Simulation summary

With HSE06, we obtain for Pd₆Cd (space group R3̄, no. 148) (cell parameters taken from Pd₆In) a near-Fermi-level density of states (DOS, window half-width ≈ 0.2 eV) of 0.761 states/eV per atom. With r²SCAN+U, we obtain for Mn₉TiO₂₀ (space group C2/m, no. 12) a heat of formation of -1.89 eV per atom. Calculations on Y₃N₂S (space group P3̄m1, no. 164) with r2SCAN yield a cell volume per atom of 16.7 A^3/atom. With r²SCAN+rVV10, we obtain for GaSnO₂ (space group P3̄, no. 147) a magnetic moment per atom of 0.02 μB/atom. Calculations on In at infinite dilution in ε-tantalum nitride (space group P6̄2m, no. 189) with r2SCAN (remark: it replaces Ta; with a chemical potential of -1.69 eV for the replaced atom) yield a solution energy referenced to the solute's elemental chemical potential of 2.64 eV. With r²SCAN+U, we obtain for Zn2Ti3O8 (space group P4332) a crystallographic density Dx of 4.54 g cm⁻³ and an energy above the convex hull of competing phases of -13 meV atom⁻¹. Experimentally, it has a density of 4.52 g/cm³ (ordered spinel, X-ray density). Calculations on Pt₁₂CuAu₅ (space group P31m, no. 157) with r2SCAN yield a magnetic moment per atom of 0.00 μB/atom. With r2SCAN, we obtain for HfTi₂InB (space group P4/mmm, no. 123) a near-Fermi-level density of states (DOS, window half-width ≈ 0.2 eV) of 0.624 states/eV per atom. Calculations on P63/mmc TaS2(0001) on C2/m NbSb2(20-1) with r²SCAN+rVV10 yield a work of separation of 0.642 J/m2, a minimum distance across the interface d_min of 2.60 angstrom and a contact potential of 1.26 eV. With r2SCAN, we obtain for Ra₄Zr₃TiO₁₂ (space group P4/mmm, no. 123) a cell volume per atom of 14.8 A^3/atom. With r²SCAN+rVV10, we obtain for the (100) surface of kyawthuite (BiSbO4) (space group C2/c) a γ_surf of 0.96 J/m2. Calculations on rhombohedral BaTiO3 (space group R3m) with r2SCAN yield a band gap pressure coefficient of -53.5 meV/GPa, a calculated hydrostatic deformation potential of the gap (dE_g/dlnV) of 6.12 eV, a calculated derivative of the smallest direct gap with respect to ln V of 9.13 eV and a bulk modulus −V(∂P/∂V) of 114 GPa. Experimentally, it has a bulk modulus of 124 GPa (rhombohedral perovskite, 175 K, high-pressure neutron powder diffraction). With HSE06, we obtain for a N-for-O substitution next to a Sn-for-Ga substitution (NO–SnGa) in β-gallium oxide (space group C2/m, no. 12) a net spin magnetic moment ms at defect charge +2 of 0 μB, a net spin magnetic moment ms at defect charge +1 of 1 μB and a net spin magnetic moment ms at defect charge 0 of 0 μB. With r2SCAN, we obtain for NaScTe₂ (space group R3̄m, no. 166) a bandgap (r2SCAN, SOC not included) of 0.97 eV. Experimentally, it has a band gap of 1.2 eV (powder, optical absorption). Calculations on V₂Rh₃Pt₄ (space group C2/m, no. 12) with r²SCAN + SOC yield an orbital moment μL of V for b-axis magnetisation of 0.016 μB. With r²SCAN+rVV10, we obtain for LiPb₂BrCl₄ (space group C2/m, no. 12) an occupied Cl 3p band center relative to the valence band maximum of -2.14 eV. With r2SCAN, we obtain for KAgZn₃O₄ (space group Cm, no. 8) a lowest Γ-point phonon frequency excluding acoustic modes (imaginary reported as negative) of -41.92 cm^-1. With r2SCAN, we obtain for stringhamite (CaCuSiO₄·H₂O) a bulk modulus of 95 GPa. With r²SCAN+U, we obtain for InTi₂(PO₄)₃ (space group R3̄c, no. 167) a calculated energy gap of 2.20 eV. Calculations on Ag₂ZnO₄ (space group Fd3̄m, no. 227) with r2SCAN yield a largest site-resolved magnetic moment of 0.74 μB, a volume magnetization μ0M of 0.53 T, a magnitude of the spin polarization at the Fermi level of 57 % and an energy by which FM order is favored over the best competing order of 7.2 meV per magnetic atom. With LDA, we obtain for RaTiO₃ (space group Pm3̄m, no. 221) a heat of formation of -3.42 eV per atom. Calculations on sodium hydrazinidoborane (space group P2₁/c, no. 14) with r2SCAN (remark: without LO-TO splitting) yield a maximum zone-center phonon frequency (no LO-TO splitting) of 3489 cm^-1. With r2SCAN, we obtain for Ni₈As₂P (space group C2/m, no. 12) a 11 component of the elastic stiffness tensor in Voigt notation of 263 GPa, a 12 component of the elastic stiffness tensor in Voigt notation of 144 GPa, a 13 component of the elastic stiffness tensor in Voigt notation of 138 GPa, a 22 component of the elastic stiffness tensor in Voigt notation of 308 GPa, a 23 component of the elastic stiffness tensor in Voigt notation of 173 GPa and a 33 component of the elastic stiffness tensor in Voigt notation of 267 GPa. With r²SCAN+rVV10, we obtain for La₃PS₆ (space group Cmc2₁, no. 36) a phosphorus electric field gradient (Vzz) of -8.91 ×10²¹ V/m² and a (Vxx − Vyy)/Vzz at the P site of 0.13. With r2SCAN, we obtain for EuCu2Ge2 (space group I4/mmm) a n(Eu 5d) per atom summed over filled states of 1.9, an occupied Eu 5d band centre relative to EF of -3.41 eV, a n(Eu 4f) per atom summed over filled states of 6.8, an occupied Eu 4f band centre relative to EF of -0.34 eV, a n(Cu 3d) per atom summed over filled states of 9.7 and an occupied Cu 3d band centre relative to EF of -3.36 eV. Calculations on CaSn(BO3)2 (space group R-3) (at 300 K) with r2SCAN yield a κph of 11 W/m·K, a lattice thermal conductivity κl in the absence of isotopic disorder of 12 W/m·K, a phonon thermal conductivity κph in grains of size 100 nm of 6.8 W/m·K, a lattice contribution to the thermal diffusivity of 4.7 mm²/s, a CV per unit volume of 2.37 MJ/(m³ K) and a heat-capacity-weighted anharmonic phonon linewidth as a percentage of frequency of 1.2. With r²SCAN with HSE06 band edges, we obtain for a Li vacancy (VLi) in lithium hexafluoroantimonate (space group R3̄, no. 148) (remark: further charges may be stable) a (0/1-) acceptor level above the valence band of 2.87 eV and a (0/1-) acceptor level below the conduction band of 4.90 eV. Calculations on Y₂Ga₂Te (space group R3̄m, no. 166) with r2SCAN yield a reflectivity at 450 nm of 44 %, a reflectivity at 550 nm of 50 %, a reflectivity at 633 nm of 46 % and a reflectivity at 650 nm of 45 %. Calculations on a P-for-Se substitution (PSe) in beta-gallium selenide (space group P6₃/mmc, no. 194) with r²SCAN+rVV10 with HSE06 band edges yield a (0/1-) acceptor level above the valence band of 0.06 eV and a (0/1-) acceptor level below the conduction band of 1.82 eV. With r²SCAN+rVV10, we obtain for C16H16CuN2S4 (space group P21/c) an electron m* (∥ b) of 7.7 m₀ and an electron effective mass along the a axis of 18 m₀. With r²SCAN+rVV10, we obtain for Tl2CeS3 (space group C2/m) a cell volume per atom of 27.5 A^3/atom. With r2SCAN, we obtain for Y₂CdGe₂ (space group P4/mbm, no. 127) a shear modulus of 53 GPa and an elastic modulus (E) of 130 GPa.